B2 TiCo: theory against experiment

Curie-Weiss temperature
- expt.: -440 K
- calculated, r²SCAN: 758 K

Band gap
- expt.: 0 eV (a metal, no gap)
- calculated, AM05: 0.00 eV
- calculated, BLYP: 0.00 eV
- calculated, vdW-DF: 0.00 eV
- calculated, HSE: 0.00 eV
- calculated, EV93: 0.00 eV
- calculated, GGA-PBE: 0.00 eV
- calculated, GGA-PBEsol: 0.00 eV
- calculated, MGGAC: 0.00 eV
- calculated, LDA: 0.00 eV
- calculated, r2SCAN+SOC: 0.00 eV
- calculated, revTPSS: 0.00 eV
- calculated, LDA (VWN): 0.00 eV
- calculated, r²SCAN: 0.00 eV
- calculated, SCAN: 0.00 eV

Formation energy
- expt.: -82.6 kJ/mol, or -0.428 eV/atom (formation enthalpy, 298 K, direct synthesis calorimetry)
- calculated, GGA-PBE: -0.402 eV/atom
- calculated, r²SCAN: -0.408 eV/atom
- calculated, HSE06+D3: -0.481 eV/atom
- calculated, LDA: -0.436 eV/atom
- calculated, AM05: -0.388 eV/atom
- calculated, GGA-PBEsol: -0.411 eV/atom
- calculated, r2SCAN+D4: -0.404 eV/atom
- calculated, r2SCAN+rVV10: -0.409 eV/atom
- calculated, MACE-MPA-0 (a learned potential that was trained on PBE), at its own relaxed structure and not DFT's: -0.385 eV/atom
- calculated, HSE: -0.46 eV/atom
- calculated, PBE+D3: -0.424 eV/atom
- calculated, rev-vdW-DF2: -0.413 eV/atom
- calculated, LAK: -0.344 eV/atom
- calculated, RPBE: -0.386 eV/atom

Shear modulus
- expt.: 54 GPa
- calculated, r²SCAN: 90 GPa
- calculated, BLYP: 56.1 GPa
- calculated, HSE06+D3: 116 GPa
- calculated, vdW-DF3-opt2: 59.2 GPa
- calculated, revPBE: 68.3 GPa
- calculated, GGA-PBE: 67.25 GPa
- calculated, r2SCANh: 106 GPa
- calculated, vdW-DF-cx: 61 GPa
- calculated, LDA: 37.4 GPa
- calculated, PBE0: 111 GPa
- calculated, GGA-PBEsol: 53.54 GPa
- calculated, optB86b-vdW: 61.8 GPa
- calculated, HSE: 106 GPa
- calculated, optB88-vdW: 63.1 GPa

Young's modulus
- expt.: 143 GPa
- calculated, r2SCAN0: 276 GPa
- calculated, optB86b-vdW: 166 GPa
- calculated, HSE: 257 GPa
- calculated, BLYP: 150 GPa
- calculated, LDA: 106 GPa
- calculated, MACE-MPA-0 (machine-learned potential): 115 GPa
- calculated, PET-OMat-S (machine-learned potential): 163.1 GPa
- calculated, PBE+D3: 189 GPa
- calculated, r²SCAN: 226 GPa
- calculated, PBE0: 267 GPa
- calculated, vdW-DF3-opt2: 160 GPa
- calculated, MS2: 238 GPa
- calculated, B3LYP: 232 GPa
- calculated, GGA-PBEsol: 146.1 GPa

Lattice constant a
- expt.: 2.996 Å (CsCl type (B2))
- expt.: 2.994 Å (bcc, 298 K)
- calculated, r2SCANh: 3.004 Å
- calculated, r2SCAN+D3: 2.969 Å
- calculated, revPBE+D3: 2.928 Å
- calculated, HSEsol: 2.983 Å
- calculated, PBE+D3: 2.945 Å
- calculated, B3LYP: 3.03 Å
- calculated, GGA-PBEsol: 2.94 Å
- calculated, PBE0: 3.018 Å
- calculated, HSE: 3.019 Å
- calculated, r²SCAN: 2.988 Å
- calculated, MS2: 2.984 Å
- calculated, LDA: 2.901 Å
- calculated, AM05: 2.931 Å
- calculated, GGA-PBE: 2.981 Å